Calculated properties

CuClI (space group P1̄), uniaxial [100] strain of -0.75%
functional: PBEsol+D3(BJ)
density of states within about 0.2 eV of the Fermi level: 0.593 states/eV per atom

Ti4RuZn (space group P4/mmm)
functional: DFT-r2SCAN
density of states within about 0.2 eV of the Fermi level: 0.637 states/eV per atom

Fe (elemental iron) (space group Fm3̄m)
functional: TPSS
remark: doubtful
density of states within about 0.2 eV of the Fermi level: 1.646 states/eV per atom
mean Fermi velocity: 3.708 10⁵ m/s

Cu₃Zn₂Al (space group Cmmm)
functional: DFT-HSE06
density of states within about 0.2 eV of the Fermi level: 0.165 states/eV per atom

Cu₂AgZn (space group P4/mmm)
functional: DFT-r2SCAN
density of states within about 0.2 eV of the Fermi level: 0.270 states/eV per atom
mean Fermi velocity: 10.82 10⁵ m/s
Drude plasma energy (mean over directions): 8.775 eV
Drude plasma energy (along c): 8.426 eV
resistivity times mean free path, ρλ (along c): 8.840 10⁻¹⁶ Ω m²

IrPd₅ (space group P6̄m2), (112̄0) surface, 8.2 Å thick
functional: DFT (LDA)
density of states within about 0.2 eV of the Fermi level: 1.963 states/eV per atom

AlCo₂Ni (space group P4/mmm)
functional: r²SCAN-L
density of states within about 0.2 eV of the Fermi level: 0.837 states/eV per atom
mean Fermi velocity: 2.152 10⁵ m/s
spin polarisation near the Fermi level: -71.91 %
largest spin moment on one atom: 1.482 μB

Ti₂AlN (space group P6₃/mmc), uniaxial [0001] strain of -1.6%
functional: BEEF-vdW
density of states within about 0.2 eV of the Fermi level: 0.472 states/eV per atom

Ta₅WMn₄ (space group P4/mmm), at p = 6 GPa
functional: DFT-PBEsol
density of states within about 0.2 eV of the Fermi level: 0.509 states/eV per atom

HfNbFe (space group Imma), on the lattice of TaNbFe
functional: DFT (LDA)
density of states within about 0.2 eV of the Fermi level: 0.823 states/eV per atom

Y5Au4Al (space group P4/mmm), (101) surface, 3.5 Å film
functional: DFT-PBEsol
density of states within about 0.2 eV of the Fermi level: 1.280 states/eV per atom

Au2Zn2Al, (010) film, about 14 Å thick (on the ordered crystal's own axes), with Ni for the outermost Au
functional: DFT-HSE06
remark: doubtful: the cells may differ in a second way, such as a distortion that only some of them made, so their differences needn't come from the stated change
density of states within about 0.2 eV of the Fermi level: 0.265 states/eV per atom

Ir₃Co (space group P6̄m2)
functional: DFT-HSE06
density of states within about 0.2 eV of the Fermi level: 0.598 states/eV per atom
spin polarisation near the Fermi level: 1.51 %
largest spin moment on one atom: 2.365 μB

BaCu4As2 (space group Cmmm), on the lattice of BaCu4P2
functional: r²SCAN+SOC
density of states within about 0.2 eV of the Fermi level: 0.358 states/eV per atom

Zn₂GaMg (space group Pmma), uniaxial [001] strain of -2%
functional: HSE12s+SOC
density of states within about 0.2 eV of the Fermi level: 0.270 states/eV per atom

BaNiSi2 (space group R3m)
functional: DFT-r2SCAN
density of states within about 0.2 eV of the Fermi level: 0.381 states/eV per atom
mean Fermi velocity: 4.349 10⁵ m/s
Drude plasma energy (mean over directions): 3.395 eV
Drude plasma energy (in the basal plane): 3.854 eV
Drude plasma energy (along c): 2.205 eV
resistivity times mean free path, ρλ (mean over directions): 23.15 10⁻¹⁶ Ω m²

L21 TaCo₂Al, -2.25% equibiaxial strain in (001), other strain components zero
functional: M06-SX
density of states within about 0.2 eV of the Fermi level: 0.109 states/eV per atom
spin polarisation near the Fermi level: 98.12 %
largest spin moment on one atom: 1.361 μB
measured: unstrained TaCo2Al (Fm-3m): ordered moment 0.75 μB (for Co)

Co₃Ag₂Cu (space group C2/m), in the unit cell of Co₃Ag₂Al
functional: DFT-r2SCAN
density of states within about 0.2 eV of the Fermi level: 0.586 states/eV per atom
spin polarisation near the Fermi level: -56.17 %
largest spin moment on one atom: 1.931 μB

ZrTi₂MoZn₂ (space group Cmmm), uniaxial [001] strain of +3%
functional: DFT-HSE06
density of states within about 0.2 eV of the Fermi level: 0.728 states/eV per atom
energy relative to the unstrained cell: 4.449 meV/atom
uniaxial stress, positive in tension: 2.365 GPa

Ba₂CoAuN (space group P4/mmm), at p = 4.5 GPa
functional: SOGGA
density of states within about 0.2 eV of the Fermi level: 0.419 states/eV per atom

RhPdZnGa (space group P4mm), (110) surface, 10.7 Å film
functional: DFT (LDA)
density of states within about 0.2 eV of the Fermi level: 0.326 states/eV per atom

ZrVGa (space group P4/nmm), on the lattice of ZrVSi
functional: DFT-PBEsol
density of states within about 0.2 eV of the Fermi level: 0.932 states/eV per atom

ScPdAuSn (space group F4̄3m), in the unit cell of ScPdCuSn
functional: DFT-PBEsol
density of states within about 0.2 eV of the Fermi level: 0.382 states/eV per atom
mean Fermi velocity: 6.355 10⁵ m/s
Drude plasma energy (mean over directions): 5.161 eV
resistivity times mean free path, ρλ (mean over directions): 12.71 10⁻¹⁶ Ω m²

hexagonal yttrium disilicide
functional: TPSS
density of states within about 0.2 eV of the Fermi level: 0.570 states/eV per atom
mean Fermi velocity: 7.170 10⁵ m/s